DFT results

We ran HSE06+D3 on cassiterite (SnO2) and found that its bulk modulus B is 222 GPa. When SnO2 (P42/mnm) is measured, the bulk modulus is 203 GPa (polycrystal, ultrasonic).